{"compound": "In5Sn4Bi", "space_group": "P4/mmm", "method": "r2SCAN", "modulus of elasticity in shear [GPa]": 6.5, "Young's modulus [GPa]": 18.6, "transverse contraction ratio": 0.43, "volumetric mass density [g/cm^3]": 7.65, "hydrostatic bulk modulus [GPa]": 46.4, "elastic anisotropy index Aᵁ": 3.1}
{"compound": "Ba3Ni2Sb4", "space_group": "C2/m", "method": "r2SCAN+rVV10", "modulus of elasticity in shear [GPa]": 20.9, "Young's modulus [GPa]": 52.3, "transverse contraction ratio": 0.25, "volumetric mass density [g/cm^3]": 5.93, "hydrostatic bulk modulus [GPa]": 32.4, "elastic anisotropy index Aᵁ": 0.73}
{"compound": "BaAl2O(BO3)2", "space_group": "R32", "method": "r2SCAN", "modulus of elasticity in shear [GPa]": 29, "Young's modulus [GPa]": 80}
{"compound": "Ba2Au17", "space_group": "R-3m", "method": "r2SCAN", "modulus of elasticity in shear [GPa]": 20.5, "Young's modulus [GPa]": 58}
{"compound": "CrF3", "space_group": "Pnma", "method": "r2SCAN+U", "modulus of elasticity in shear [GPa]": 45.9, "Young's modulus [GPa]": 103, "transverse contraction ratio": 0.12, "volumetric mass density [g/cm^3]": 3.79, "hydrostatic bulk modulus [GPa]": 43.3, "elastic anisotropy index Aᵁ": 2.9, "lab value": "CrF3 (R-3c): bulk modulus 29.2 GPa (high-pressure neutron powder diffraction); CrF3 (rhombohedral, R-3c): density 3.8 g/cm³"}
{"compound": "Ag8Ga", "space_group": "I4/mmm", "method": "r2SCAN", "modulus of elasticity in shear [GPa]": 26.8, "Young's modulus [GPa]": 73.8, "transverse contraction ratio": 0.38, "volumetric mass density [g/cm^3]": 10, "hydrostatic bulk modulus [GPa]": 102, "elastic anisotropy index Aᵁ": 2.0}
{"compound": "LaAuAl", "space_group": "Imm2", "method": "r2SCAN", "modulus of elasticity in shear [GPa]": 34.4, "Young's modulus [GPa]": 89.6, "transverse contraction ratio": 0.30, "volumetric mass density [g/cm^3]": 8.48, "hydrostatic bulk modulus [GPa]": 74.6, "elastic anisotropy index Aᵁ": 0.31}
{"compound": "Y3Pd3InAl2", "space_group": "Amm2", "method": "r2SCAN", "modulus of elasticity in shear [GPa]": 28.4, "Young's modulus [GPa]": 77.9, "transverse contraction ratio": 0.37, "volumetric mass density [g/cm^3]": 6.78, "hydrostatic bulk modulus [GPa]": 99.2, "elastic anisotropy index Aᵁ": 3.1}
{"compound": "CaLaMnNbO6", "space_group": "Pc", "method": "r2SCAN+U", "modulus of elasticity in shear [GPa]": 65.4, "Young's modulus [GPa]": 171, "transverse contraction ratio": 0.31, "volumetric mass density [g/cm^3]": 5.48, "hydrostatic bulk modulus [GPa]": 150, "elastic anisotropy index Aᵁ": 0.13}
{"compound": "CsYbS2", "space_group": "P6_3/mmc", "method": "r2SCAN+rVV10", "modulus of elasticity in shear [GPa]": 26.3, "Young's modulus [GPa]": 66.2, "transverse contraction ratio": 0.26, "volumetric mass density [g/cm^3]": 5.51, "hydrostatic bulk modulus [GPa]": 45.2, "elastic anisotropy index Aᵁ": 0.02}
{"compound": "YInSe3", "space_group": "P3m1", "method": "r2SCAN+rVV10", "modulus of elasticity in shear [GPa]": 16.7, "Young's modulus [GPa]": 43.4, "transverse contraction ratio": 0.30, "volumetric mass density [g/cm^3]": 5.09, "hydrostatic bulk modulus [GPa]": 33.6, "elastic anisotropy index Aᵁ": 1.3}
{"compound": "Ba2Sc2O5", "space_group": "Ima2", "method": "r2SCAN+rVV10", "modulus of elasticity in shear [GPa]": 51, "Young's modulus [GPa]": 133}
{"compound": "C7H6ClNS", "space_group": "P-1", "method": "r2SCAN+rVV10", "modulus of elasticity in shear [GPa]": 6.9, "Young's modulus [GPa]": 17.6, "transverse contraction ratio": 0.28, "volumetric mass density [g/cm^3]": 1.62, "hydrostatic bulk modulus [GPa]": 12.2, "elastic anisotropy index Aᵁ": 2.6}
{"compound": "LaSiTe3", "space_group": "P21/c", "method": "r2SCAN", "modulus of elasticity in shear [GPa]": 17, "Young's modulus [GPa]": 45}
{"compound": "CaCu4Au", "space_group": "F-43m", "method": "r2SCAN", "modulus of elasticity in shear [GPa]": 35.2, "Young's modulus [GPa]": 95.2, "transverse contraction ratio": 0.35, "volumetric mass density [g/cm^3]": 9.18, "hydrostatic bulk modulus [GPa]": 109, "elastic anisotropy index Aᵁ": 0.01}
{"compound": "HfZrMoZn", "space_group": "P4mm", "method": "r2SCAN", "modulus of elasticity in shear [GPa]": 41.3, "Young's modulus [GPa]": 112, "transverse contraction ratio": 0.35, "volumetric mass density [g/cm^3]": 9.72, "hydrostatic bulk modulus [GPa]": 125, "elastic anisotropy index Aᵁ": 0.47}
{"compound": "Cs4Mg3H10", "space_group": "Cmce", "method": "r2SCAN", "modulus of elasticity in shear [GPa]": 14.6, "Young's modulus [GPa]": 35.4, "transverse contraction ratio": 0.21, "volumetric mass density [g/cm^3]": 3.24, "hydrostatic bulk modulus [GPa]": 20.6, "elastic anisotropy index Aᵁ": 0.10}
{"compound": "ZrRh5", "space_group": "Cmmm", "method": "r2SCAN", "modulus of elasticity in shear [GPa]": 120, "Young's modulus [GPa]": 309, "transverse contraction ratio": 0.29, "volumetric mass density [g/cm^3]": 11.4, "hydrostatic bulk modulus [GPa]": 241, "elastic anisotropy index Aᵁ": 0.37}
{"compound": "Mg6AgIn2", "space_group": "P-62m", "method": "r2SCAN", "modulus of elasticity in shear [GPa]": 21.3, "Young's modulus [GPa]": 55.7, "transverse contraction ratio": 0.31, "volumetric mass density [g/cm^3]": 4.13, "hydrostatic bulk modulus [GPa]": 47.9, "elastic anisotropy index Aᵁ": 0.71}
{"compound": "BaHf2Sn4", "space_group": "I4/mmm", "method": "r2SCAN", "modulus of elasticity in shear [GPa]": 23.9, "Young's modulus [GPa]": 64.3}
{"compound": "BaSn2", "space_group": "P-3m1", "method": "r2SCAN+rVV10", "modulus of elasticity in shear [GPa]": 23, "Young's modulus [GPa]": 57}
{"compound": "Ho3N2", "space_group": "P-3m1", "method": "r2SCAN+D4", "modulus of elasticity in shear [GPa]": 60, "Young's modulus [GPa]": 154}
{"compound": "Ba2ScTaS6", "space_group": "P21/c", "method": "r2SCAN", "modulus of elasticity in shear [GPa]": 34.6, "Young's modulus [GPa]": 90.1, "transverse contraction ratio": 0.30, "volumetric mass density [g/cm^3]": 4.80, "hydrostatic bulk modulus [GPa]": 75.6, "elastic anisotropy index Aᵁ": 0.17}
{"compound": "PtCuZn4", "space_group": "C2/m", "method": "r2SCAN", "modulus of elasticity in shear [GPa]": 39.6, "Young's modulus [GPa]": 108, "transverse contraction ratio": 0.37, "volumetric mass density [g/cm^3]": 10.6, "hydrostatic bulk modulus [GPa]": 138, "elastic anisotropy index Aᵁ": 2.4}